In the laboratory, W2C (Mo2C type, P-3m1, Z = 1) shows a volume of the conventional unit cell of 36.93 Å³.
According to lab measurements, HgBa2CuO4 (P4/mmm, 8 atoms per cell, oxygen content 4+δ) has a volume of the conventional unit cell of 143.4 Å³.
According to lab measurements, CsNiC3S3N3 (P21/c, 44 atoms per cell, 293 K, diffraction) has a volume of the conventional unit cell of 922.8 Å³.
In the laboratory, CeAl2 (Cu2Mg type, Fd-3m, 24 atoms per cell) shows a volume of the conventional unit cell of 523.4 Å³.